Calculated properties

1. tetragonal Be₂SeTe [P4̄m2]: PBE+D3 (remark: doubtful: it includes the strain energy of another functional's geometry) enthalpy of mixing ΔH_mix from the F4̄3m end members BeTe and BeSe 33.82 meV per atom
2. AlN, -2.25% strain along the [112̄0] axis, no transverse cell relaxation: PET-OMAD-S (machine-learned potential) elastic strain energy 6.381 meV per atom, uniaxial tensile stress (negative in compression) -8.807 GPa
3. YGaN2 [P-4m2]: GGA-PBEsol hole effective mass m_h* harmonically averaged over directions 1.358 m_0, modulus of rigidity (Hill average) 32.59 GPa, Young's modulus (Voigt–Reuss–Hill average) 90.58 GPa, stiffness matrix element C11 224.6 GPa, stiffness matrix element C12 67.35 GPa
4. TaW6Mo [R-3m]: rev-vdW-DF2 (remark: doubtful: it includes the strain energy of another functional's geometry) E_f -0.05 eV per atom
5. cubic Cl₃Cs₄I [Im3̄m]: DFT-LDA conduction-band effective mass 0.49 m_0
6. monoclinic CuO₈P₂Sr₂ [C2/m]: r2SCAN meta-GGA largest atom-resolved magnetic moment 0.68 μ_B, magnetisation μ_0M 0.00 T, energy of the lowest non-ferromagnetic order relative to the ferromagnetic state -16 meV per magnetic atom
7. hexagonal Br₃RbSc [P6₃/mmc]: r2SCAN meta-GGA largest atom-resolved magnetic moment 0.06 μ_B, magnetisation μ_0M 0.01 T, magnitude of the spin polarization at the Fermi level 40 %
8. tetragonal GaHfTe [P4/nmm]: GGA-PBE mass per unit volume 9.59 g/cm3, energy relative to the most stable decomposition products 85 meV per atom, E_coh 4.37 eV per atom, total density of states (TDOS) at E_F 0.48 per eV per atom
9. O3-NaO₂Sc: r2SCAN meta-GGA E_f -3.11 eV per atom
10. monoclinic Al₂GaP₃ (010) [Cc], thickness t = 11.7 Å: GGA-PBE calculated band gap E_g 1.22 eV
11. rhombohedral GaInN₂ [R3̄m]: GGA-PBEsol bulk modulus K 199 GPa
12. rhombohedral Al₄N₃P [R3m]: PET-OMat-S (machine-learned potential) mean atomic volume 12.6 Å3/atom
13. cubic Be₅Co [F4̄3m], double counting: fixed, kelvin: 600: PBEsol+DMFT at 600 K with a fixed double counting, paramagnetic DMFT-calculated electronic gap of the paramagnet 0.0 eV, mass enhancement m*/m from DFT+DMFT 1.3, Sommerfeld constant per formula unit calculated within DMFT 9.2 mJ/(mol K²), largest long-time local moment (z component, paramagnetic DMFT) 0.2 μ_B, largest single-axis instantaneous local moment from dynamical mean-field theory 1.28 μ_B
14. cubic CoCr₂Se₄ [Fd3̄m]: r2SCAN meta-GGA net magnetic moment μ 0.43 μB per atom
15. HfTiV2O8 [Cmm2], +1% biaxial strain in the (010) plane: r2SCAN meta-GGA net magnetic moment μ 0.17 μB per atom
16. monoclinic PbPo₄ThTl₂ [P2/m]: r²SCAN+rVV10 mass per unit volume 9.15 g/cm3, energy relative to the most stable decomposition products 5 meV per atom, E_coh 3.60 eV per atom
17. LiRa3Au [P-6m2]: r2SCAN meta-GGA mass per unit volume 5.94 g/cm3, E_coh 2.18 eV per atom, total density of states (TDOS) at E_F 0.44 per eV per atom
18. trigonal Li₂N₂Zr [P3̄m1]: r2SCAN meta-GGA net magnetic moment μ 0.00 μB per atom
19. hexagonal AlCsSi [P6₃/mmc]: HSE06 hybrid DFT calculated band gap E_g 0.52 eV
20. tetragonal Bi₅Ca₄Li₄Na₃ [I4̄], temperature: 300, doping: 20: a constant relaxation time in r²SCAN with spin-orbit coupling S (n-type, 10²⁰ cm⁻³, 300 K, constant τ) -106 μV/K, thermopower at room temperature for hole doping of 10²⁰ cm⁻³ within the constant scattering time approximation 255 μV/K
21. monoclinic CaCoCuO₆Sm [Cm]: r2SCAN meta-GGA (remark: 4f moments left out) net magnetic moment μ 0.30 μB per atom
22. K2TaNbO6 [R3m]: G0W0 with spin-orbit coupling calculated band gap E_g 3.67 eV [measured: KTa0.5Nb0.5O3 (alloy): band gap 3.6 eV]
23. monoclinic S₄TaTi [P2/m]: r2SCAN meta-GGA mass per unit volume 4.86 g/cm3, energy relative to the most stable decomposition products 0 meV per atom, E_coh 5.43 eV per atom, total density of states (TDOS) at E_F 0.38 per eV per atom
24. orthorhombic P₂S₄Se₂Ti [Fdd2]: r²SCAN, static, by perturbation theory static Kurtz–Perry effective NLO coefficient d_KP 36.52 pm/V, maximum static SHG coefficient for parallel polarizations 61.77 pm/V
25. tetragonal Cu₂Ge₂Yb [I4/mmm]: GGA-PBEsol ρ_max/ρ_min over crystal directions 1.50, electrical resistivity due to phonon scattering at room temperature along the least resistive direction 7.61 uOhm cm, ρ(300 K) for 8 nm × 8 nm wire 16.9 uOhm cm, electron momentum relaxation time at room temperature (Drude model) 20.6 fs, unscreened plasma energy ħω_p calculated with the PBEsol functional 4.92 eV, Ziman resistivity ρ_e-ph at T = 77 K 1.79 uOhm cm
26. orthorhombic Pt₇SiZn [Amm2]: r2SCAN meta-GGA mass per unit volume 17.76 g/cm3, E_coh 5.52 eV per atom, total density of states (TDOS) at E_F 0.63 per eV per atom
27. rhombohedral Ag₂Cd [R3̄m], fixed Ag₂In cell: r2SCAN meta-GGA calculated band gap E_g 0.00 eV
28. cubic CoHg₈Pd [Pm3̄m], double counting: fixed, kelvin: 600: PBEsol+DMFT at 600 K with a fixed double counting, paramagnetic DMFT-calculated electronic gap of the paramagnet 0.0 eV, mass enhancement m*/m from DFT+DMFT 1.3, Sommerfeld constant per formula unit calculated within DMFT 13.5 mJ/(mol K²), largest long-time local moment (z component, paramagnetic DMFT) 0.3 μ_B, largest single-axis instantaneous local moment from dynamical mean-field theory 1.38 μ_B
29. half-Heusler LiZnAs [F-43m], temperature: 300, grain: 50: r2SCAN meta-GGA largest eigenvalue of κ_lat (r2SCAN, phonon BTE, T = 300 K) 6.59 W/m-K, κ_L (avg., isotopically pure, 300 K, r2SCAN-BTE) 6.78 W/m-K, proportion of heat-carrying phonon scattering due to four-phonon interactions in an r2SCAN BTE calculation at room temperature 9 %, cutoff MFP giving half of the total lattice thermal conductivity at room temperature by the BTE with the r2SCAN meta-GGA 24.7 nm, κ_L/κ_L,bulk for a grain size of 50 nm (r2SCAN, 300 K) 56 %
30. Tm3Ir [Pnma]: r2SCAN meta-GGA mass per unit volume 11.50 g/cm3, total density of states (TDOS) at E_F 0.78 per eV per atom
31. ZnO [F-43m]: GGA-PBEsol stiffness matrix element C44 62.92 GPa, Poisson's ratio from the Hill-averaged bulk and shear moduli 0.379, aggregate compressional wave velocity V_P 5.886 km/s, v_t (polycrystal) 2.602 km/s, elastic-constant Debye temperature T_D 384.2 K [measured: ZnO (P63mc): Poisson's ratio 0.35, longitudinal speed of sound 5.96 km/s (Voigt-Reuss-Hill average of measured elastic constants); ZnO (ZnO structure, P63mc): transverse speed of sound 2.8 km/s (polycrystal); ZnO (wurtzite, P63mc): Debye temperature 416 K (calorimetric, low-temperature limit)]
32. orthorhombic GeLi₂MnO₄ [Pmn2₁]: r²SCAN+rVV10 net magnetic moment μ 0.00 μB per atom